{"formula": "K3BAs2", "sg": "#15", "xc": "r2SCAN+rVV10", "unsigned quadrupole coupling constant (QCC) of As [MHz]": 20.9, "highest zero-field quadrupole resonance frequency of the As nuclei [MHz]": 10.5}
{"formula": "ordered Ga0.25Al0.75P", "sg": "#38", "xc": "GW (G0W0 from HSE06)", "theoretical direct gap E_g,dir [eV]": 2.604}
{"formula": "Ru5Ta2Si", "sg": "#55", "xc": "r²SCAN", "5d-projected local density of states at the Fermi level per eV per tantalum atom": 0.21, "4d-projected local density of states at the Fermi level per eV per ruthenium atom": 0.63, "3p-projected local density of states at the Fermi level per eV per silicon atom": 0.13}
{"formula": "Y2Ru3Si3", "sg": "P4/nmm", "xc": "r²SCAN", "formation energy per atom [eV/atom]": -0.9}
{"formula": "Bi3La2Sr2", "sg": "#166", "xc": "r2SCAN+rVV10", "layer exfoliation energy [meV/Å^2]": 40.5, "non-dispersion part of the exfoliation energy [meV/Å^2]": 33.3}
{"formula": "MgPSeS2", "sg": "#12", "case": "holes", "xc": "r2SCAN with spin–orbit coupling", "Seebeck coefficient at room temperature and a carrier concentration of 1e+18 cm⁻³ [μV K⁻¹]": 601, "Seebeck coefficient at room temperature and a carrier concentration of 1e+19 cm⁻³ [μV K⁻¹]": 404, "Seebeck coefficient at room temperature and a carrier concentration of 1e+20 cm⁻³ [μV K⁻¹]": 217, "Seebeck coefficient at room temperature and a carrier concentration of 1e+21 cm⁻³ [μV K⁻¹]": 70}
{"formula": "ThCuKS3", "sg": "#63", "xc": "HSE06", "electronic contribution to the dielectric constant": 4.87, "index of refraction": 2.21, "birefringence Δn": 0.429, "electronic zero-frequency reflectivity R(0)": 0.142, "α_e [Å³ per formula unit]": 20.3}
{"formula": "Hf32CuC28S8", "sg": "P3m1", "xc": "r²SCAN", "atomic volume [A^3/atom]": 14}
{"formula": "ThMnSi2", "sg": "Cmcm", "xc": "r2SCAN+DMFT at 600 K with a fixed double counting", "relative change in ρ at one-tenth of the assumed scattering rate [%]": 16, "thermoelectric power factor S²σ of the paramagnetic phase at 600 K from DMFT [μW/(cm K²)]": 0.5, "electronic contribution to the thermal conductivity of the paramagnetic phase at 600 K (DMFT) [W/m·K]": 11.5}
{"formula": "Np2LaCs3Te6", "sg": "#12", "case": "237Np Mössbauer spectrum", "xc": "r2SCAN+rVV10", "Np Mössbauer isomer shift with respect to NpAl2 [mm/s]": 25}
{"formula": "V8Ti3HfN4", "sg": "#107", "xc": "PET-OMat-S (machine-learned potential)", "min. optical phonon freq. at Γ (imag. as negative) [cm-1]": 99.81}
{"formula": "MgLaSiH", "sg": "#129", "xc": "r²SCAN", "shortest La–H bond length [angstrom]": 2.45, "shortest Mg–Si bond length [angstrom]": 2.74}
{"formula": "Ti3CuZn2", "sg": "P4/mmm", "xc": "r²SCAN", "shortest Ti–Cu bond length [angstrom]": 2.70, "shortest Ti–Zn bond length [angstrom]": 2.77}
{"formula": "Cs2Cu3VF12", "sg": "C2/m", "xc": "r2SCAN+U", "net magnetization [μB/atom]": 0.0}
{"formula": "Y4CP", "sg": "#15", "xc": "r2SCAN+rVV10", "single-crystal elastic constant C46 [GPa]": 2.5}
{"formula": "tungstenite (WS2)", "sg": "#194", "case": "Cl_i center, in the growth limit that most favours this defect", "xc": "r2SCAN+rVV10 with HSE06 band edges", "formation energy in the +1 charge state with the Fermi level at the valence band maximum [eV]": 3.74, "formation energy in the -1 charge state with the Fermi level at the valence band maximum [eV]": 4.55}
{"formula": "Ti2Te", "sg": "C2/m", "xc": "PBEsol", "atomic volume [A^3/atom]": 20}
{"formula": "AlSb(001) covered by Ba", "xc": "r2SCAN with HSE06 band edges", "remark": "this method failed a lab check: a barrier's change between two contacts on one III–V crystal; this method failed a lab check: a barrier's change between two nitrides or other such compounds on Si or Ge", "electron injection barrier [eV]": 0.553, "hole injection barrier [eV]": 1.02}
{"formula": "Zr2N2S", "sg": "P63/mmc", "xc": "perturbation theory (r2SCAN)", "high-frequency dielectric constant ε_∞ used in the AMSET calculation": 8.6}
{"formula": "Y2C3N6", "sg": "#12", "case": "N 1s core level", "xc": "HSE06", "core-level-to-VBM binding energy difference [eV]": 395.64}
{"formula": "InAuS2", "sg": "#13", "xc": "r²SCAN", "average Au Bader charge [e]": 0.19, "average In Bader charge [e]": 1.43, "average S Bader charge [e]": -0.81}
{"formula": "InScBa2S5", "sg": "#36", "xc": "r2SCAN+rVV10", "single-crystal elastic constant C44 [GPa]": 26.0, "single-crystal elastic constant C55 [GPa]": 35.6, "single-crystal elastic constant C66 [GPa]": 30.8}
{"formula": "Ag2Cs4AsP", "sg": "#38", "xc": "r2SCAN+rVV10", "formation energy per atom [eV/atom]": -0.5}
{"formula": "PoCl", "sg": "C2/m", "xc": "r2SCAN+rVV10", "theoretical E_gap [eV]": 0.6}
{"formula": "GaRuV2", "sg": "#71", "xc": "r²SCAN", "unsigned quadrupole coupling constant (QCC) of Ru [MHz]": 89.4, "highest zero-field quadrupole resonance frequency of the Ru nuclei [MHz]": 26.7, "electric field gradient V_zz at Ga [×10²¹ V/m²]": 4.38, "asymmetry parameter of the electric field gradient at Ga": 0.75, "unsigned quadrupole coupling constant (QCC) of Ga [MHz]": 18.1, "highest zero-field quadrupole resonance frequency of the Ga nuclei [MHz]": 9.87}
{"formula": "InYSe3", "sg": "#160", "xc": "r2SCAN with spin–orbit coupling", "spin-orbit split-off energy [eV]": 0.37, "spin-orbit-induced spin splitting in the valence band [meV]": 0.00, "spin splitting of the conduction band [meV]": 10, "coefficient α of the linear-in-k spin splitting in the conduction band [eV Å]": 0.39}
{"formula": "AuCu4Th", "sg": "#216", "xc": "r²SCAN", "plasma frequency ω_p [eV]": 4.17, "rms electron group velocity at E_F [×10⁵ m/s]": 4.46, "product of resistivity and mean free path [×10⁻¹⁶ Ω m²]": 13.2}
{"formula": "TmAgRbCl5", "sg": "#15", "xc": "r2SCAN+rVV10 shifted to the HSE06 gap", "long-wavelength refractive index": 1.72, "electronic contribution to the dielectric constant": 2.95, "589 nm refractive index": 1.74, "static electronic birefringence": 0.031, "optical anisotropy Δn (589 nm)": 0.034, "Abbe value": 38}
{"formula": "monoclinic Cu2GeS3", "case": "under biaxial strain of +1.5% in the (001) plane, other dimensions fixed", "xc": "PBEsol", "remark": "doubtful: the gap is so narrow that the bands may be crossed or inverted", "theoretical E_gap [eV]": 0.0, "experimental value": "unstrained Cu2GeS3 (Cc): band gap 1.59 eV (exciton photoluminescence)"}
{"formula": "GaNi6Sc2", "sg": "#12", "xc": "r²SCAN", "imaginary part of the interband dielectric function at 3 eV": 13, "imaginary part of the interband dielectric function at 5 eV": 6.8}
{"formula": "FeSn3P6O24", "sg": "#146", "xc": "r2SCAN+U", "atomic volume [A^3/atom]": 14}
{"formula": "elpasolite AlKCs2F6", "xc": "r2SCAN shifted to the HSE06 gap", "long-wavelength refractive index": 1.48, "electronic contribution to the dielectric constant": 2.19, "589 nm refractive index": 1.49, "Abbe value": 100, "threshold energy for direct absorption of 1 per micrometer [eV]": 9.52, "theoretical optical absorption onset relative to E_g [eV]": 0.31}